Calculated properties

We ran DFT (PBEsol) on TaW2Ti in No. 47 and found that its wavenumber of the lowest-lying optical phonon at the Brillouin zone centre (negative if imaginary) is 126.9 cm-1, its orientation-averaged linear thermal expansion coefficient α_L(300 K) is 5.993 ppm/K, its Grüneisen parameter at 300 K is 1.680, its C_P(T = 300 K) is 98.52 J/(mol K) and its entropy at 298.15 K is 137.64 J/(mol K).

We ran PET-OMAD-S (machine-learned potential) on NbRu2Al in No. 225 (at p = 3 GPa) and found that its wavenumber of the lowest-lying optical phonon at the Brillouin zone centre (negative if imaginary) is 211.1 cm-1, its orientation-averaged linear thermal expansion coefficient α_L(300 K) is 6.143 ppm/K, its Grüneisen parameter at 300 K is 1.701, its C_P(T = 300 K) is 90.64 J/(mol K) and its entropy at 298.15 K is 100.28 J/(mol K).

When YCu4Al8 in No. 139 is calculated with PBEsol, quasi-harmonic to first order, at constant pressure, with the electrons' part, if any, the PBEsol specific heat at constant pressure at 300 K is 304 J/(mol K).

When Ga2AlP3 in I-4m2 is calculated with DFT (PBEsol), the wavenumber of the lowest-lying optical phonon at the Brillouin zone centre (negative if imaginary) is 96.10 cm-1, the orientation-averaged linear thermal expansion coefficient α_L(300 K) is 4.288 ppm/K, the Grüneisen parameter at 300 K is 0.624, the C_P(T = 300 K) is 128.88 J/(mol K) and the entropy at 298.15 K is 147.72 J/(mol K).

We ran PET-OMAD-S (machine-learned potential) on perovskite KZnF3 in Pm-3m and found that its orientation-averaged linear thermal expansion coefficient α_L(300 K) is 15.66 ppm/K, its Grüneisen parameter at 300 K is 1.286, its C_P(T = 300 K) is 115.35 J/(mol K) and its entropy at 298.15 K is 152.05 J/(mol K). Measurements on it find a linear thermal expansion coefficient of 15 10⁻⁶/K (295 K, X-ray diffraction).

When LaRe4Ge2 in No. 65 (element: Ge) is calculated with a learned potential, harmonic, at constant volume, on a structure that the potential relaxed and DFT didn't, the harmonic heat capacity at 298 K by a learned potential is 165.2 J/(mol K).

When Al3PN2 in No. 156 is calculated with PET-OMAD-S (machine-learned potential), the wavenumber of the lowest-lying optical phonon at the Brillouin zone centre (negative if imaginary) is 132.7 cm-1, the orientation-averaged linear thermal expansion coefficient α_L(300 K) is 4.572 ppm/K, the Grüneisen parameter at 300 K is 0.822, the C_P(T = 300 K) is 107.64 J/(mol K) and the entropy at 298.15 K is 86.94 J/(mol K).

When trigonal Li2ZrF6 is calculated with PBEsol, harmonic, the ratio of upper to lower edge frequency of the lowest phonon band gap (PBEsol, 1 if no gap) is 1, the E_ZPE from PBEsol phonons is 53.2 meV/atom and the vibrational contribution to the entropy at T = 298 K from DFT-PBEsol is 203.4 J/(mol K).

When AlB2-type YB2 in P6/mmm (at 12 GPa) is calculated with DFT (PBEsol), the entropy at 298.15 K is 42.54 J/(mol K).

When ordered Ta0.75Nb0.25C in No. 123 is calculated with PET-OMAD-S (machine-learned potential), the wavenumber of the lowest-lying optical phonon at the Brillouin zone centre (negative if imaginary) is 90.95 cm-1, the orientation-averaged linear thermal expansion coefficient α_L(300 K) is 6.492 ppm/K, the in-plane (⊥ c) coefficient of linear thermal expansion at 300 K is 6.343 ppm/K, the linear thermal expansion coefficient parallel to the c axis at 300 K is 6.790 ppm/K, the Grüneisen parameter at 300 K is 2.076 and the C_P(T = 300 K) is 37.46 J/(mol K).

We ran PBEsol, quasi-harmonic to first order, at constant pressure on TbH2 in No. 225 and found that its PBEsol specific heat at constant pressure at 300 K is 34.8 J/(mol K).

We ran DFT (PBEsol) on ilmenite MgTiO3 and found that its wavenumber of the lowest-lying optical phonon at the Brillouin zone centre (negative if imaginary) is 223.6 cm-1, its orientation-averaged linear thermal expansion coefficient α_L(300 K) is 8.059 ppm/K, its Grüneisen parameter at 300 K is 1.389, its C_P(T = 300 K) is 92.90 J/(mol K) and its entropy at 298.15 K is 75.10 J/(mol K). When it is measured, the linear thermal expansion coefficient is 9.2 10⁻⁶/K (313 to 673 K, commercial dielectric ceramic grade), the heat capacity is 91.88 J/(mol K) (298 K) and the standard entropy is 74.52 J/(mol K) (298 K).

We ran DFT (PBEsol) on fcc Zr and found that its orientation-averaged linear thermal expansion coefficient α_L(300 K) is 7.295 ppm/K, its Grüneisen parameter at 300 K is 1.113, its C_P(T = 300 K) is 25.46 J/(mol K) and its entropy at 298.15 K is 43.20 J/(mol K). In the lab, Zr (P63/mmc) shows a linear thermal expansion coefficient of 5.85 10⁻⁶/K (298 K, commercial purity, typical value), a Grüneisen parameter of 0.77 (at normal volume (V/V0 = 1)) and a standard entropy of 9.18 cal/(mol K) (298 K). In the lab, Zr (hexagonal, P63/mmc) shows a heat capacity of 25.36 J/(mol K).

We ran a learned potential, harmonic, at constant volume, on a structure that the potential relaxed and DFT didn't on Sr4GeW2O12 in No. 148 and found that its harmonic heat capacity at 298 K by a learned potential is 369 J/(mol K).

We ran a learned potential, harmonic, on a structure that the potential relaxed and DFT didn't on Fe2IrSi in No. 216 and found that its first phononic band gap edge ratio from a machine-learned interatomic potential (upper/lower, 1 when there is no gap) is 1.34, its zero-point energy from a machine-learned potential is 39.7 meV/atom and its S_vib (298 K, MLIP) is 111.2 J/(mol K).

When Sc4SN3 in No. 221 is calculated with DFT (PBEsol), the orientation-averaged linear thermal expansion coefficient α_L(300 K) is 12.26 ppm/K, the Grüneisen parameter at 300 K is 2.418, the C_P(T = 300 K) is 167.20 J/(mol K) and the entropy at 298.15 K is 155.84 J/(mol K).

When AgBiSn3Te5 in No. 8 (temperature: 600) is calculated with PET-OMAD, anharmonic (SCPH), on a structure that the potential relaxed and DFT didn't, the F_vib(600 K, SCPH, MLIP) is -271.7 meV/atom and the S_vib (600 K, SCPH, MLIP) is 685 J/(mol K).

We ran PET-OMAD, harmonic (on a structure that the potential relaxed and DFT didn't) on Pt2HgTe in P-6m2 (element: Te) and found that its first phononic band gap edge ratio from a machine-learned interatomic potential (upper/lower, 1 when there is no gap) is 1, its zero-point energy from a machine-learned potential is 18.9 meV/atom, its S_vib (298 K, MLIP) is 182.8 J/(mol K), its harmonic heat capacity at 298 K by a learned potential is 97.6 J/(mol K), its tellurium phonon band centre from a machine-learned interatomic potential is 121 cm-1 and its rms displacement of Te along one axis at 298 K from a machine-learned potential is 0.085 Å.

We ran DFT (PBEsol) on antifluorite Na2O and found that its wavenumber of the lowest-lying optical phonon at the Brillouin zone centre (negative if imaginary) is 239.2 cm-1, its orientation-averaged linear thermal expansion coefficient α_L(300 K) is 26.53 ppm/K, its Grüneisen parameter at 300 K is 1.484, its C_P(T = 300 K) is 69.24 J/(mol K) and its entropy at 298.15 K is 75.54 J/(mol K). Measurements on Na2O (Fm-3m) find a heat capacity of 69.12 J/(mol K) (298 K) and a standard entropy of 72.8 J/(mol K) (298 K).

We ran DFT (PBEsol) on cubic ZnSe and found that its orientation-averaged linear thermal expansion coefficient α_L(300 K) is 7.436 ppm/K, its Grüneisen parameter at 300 K is 0.834, its C_P(T = 300 K) is 47.54 J/(mol K) and its entropy at 298.15 K is 72.28 J/(mol K). Measurements on it find a linear thermal expansion coefficient of 7.1 10⁻⁶/K (sphalerite), a Grüneisen parameter of 0.75 (high-temperature value, thermal expansion), a heat capacity of 49 J/(mol K) (300 K) and a standard entropy of 71.94 J/(mol K) (α, 298.15 K).

We ran DFT (PBEsol) on ordered Ga0.5In0.5N in No. 122 and found that its wavenumber of the lowest-lying optical phonon at the Brillouin zone centre (negative if imaginary) is 137.6 cm-1, its orientation-averaged linear thermal expansion coefficient α_L(300 K) is 3.880 ppm/K, its Grüneisen parameter at 300 K is 0.788, its C_P(T = 300 K) is 37.62 J/(mol K) and its entropy at 298.15 K is 39.58 J/(mol K).

We ran PET-MAD, harmonic (on a structure that the potential relaxed and DFT didn't) on NaMgIn2 in No. 129 and found that its first phononic band gap edge ratio from a machine-learned interatomic potential (upper/lower, 1 when there is no gap) is 1, its zero-point energy from a machine-learned potential is 21.5 meV/atom, its S_vib (298 K, MLIP) is 173.2 J/(mol K) and its harmonic heat capacity at 298 K by a learned potential is 96.8 J/(mol K).

When KRe3O2N4 in No. 38 (element: K) is calculated with PBEsol, harmonic, at constant volume, the harmonic C_v(298 K) from PBEsol is 174 J/(mol K).

When NaLa3S4 in Pm-3m is calculated with PBEsol, quasi-harmonic to first order, at constant pressure, with the electrons' part, if any, the PBEsol specific heat at constant pressure at 300 K is 191.2 J/(mol K).